Crystal & Symmetry & Case & Theory & Result & observed \\
\hline
2H-WSe$_{2}$ & - & start: r²SCAN & G0W0@r2SCAN & minimum direct G0W0 band gap (r2SCAN starting point) 1.93 eV; energy of the minimum direct gap above E$_{g}$ in r²SCAN-based G₀W₀ 0.43 eV & smallest direct gap = 1.62 eV (spectroscopic ellipsometry) \\
Be$_{2}$MgSe$_{3}$ & Cmc2$_{1}$ & start: r²SCAN & G0W0@r2SCAN & minimum direct G0W0 band gap (r2SCAN starting point) 5.19 eV; energy of the minimum direct gap above E$_{g}$ in r²SCAN-based G₀W₀ 0.00 eV & - \\
Co$_{8}$V$_{5}$Ti$_{3}$Li$_{3}$Si$_{8}$ & Pmm2 & start: r²SCAN & G0W0@r2SCAN & minimum direct G0W0 band gap (r2SCAN starting point) 1.01 eV & - \\
K2BaO2 & P-3m1 & start: r²SCAN & G0W0@r2SCAN & minimum direct G0W0 band gap (r2SCAN starting point) 4.58 eV; energy of the minimum direct gap above E$_{g}$ in r²SCAN-based G₀W₀ 0.35 eV & - \\
AcSe$_{2}$ & P2$_{1}$/c & start: r²SCAN & G0W0@r2SCAN & minimum direct G0W0 band gap (r2SCAN starting point) 2.01 eV; energy of the minimum direct gap above E$_{g}$ in r²SCAN-based G₀W₀ 0.64 eV & - \\
ZnCd$_{2}$Te$_{3}$ & Cc & start: r²SCAN & G0W0@r2SCAN & minimum direct G0W0 band gap (r2SCAN starting point) 2.00 eV; energy of the minimum direct gap above E$_{g}$ in r²SCAN-based G₀W₀ 0.00 eV & - \\
alpha-Li$_{3}$N & - & - & G0W0@r2SCAN & minimum direct G0W0 band gap (r2SCAN starting point) 2.50 eV; energy of the minimum direct gap above E$_{g}$ in r²SCAN-based G₀W₀ 0.20 eV & - \\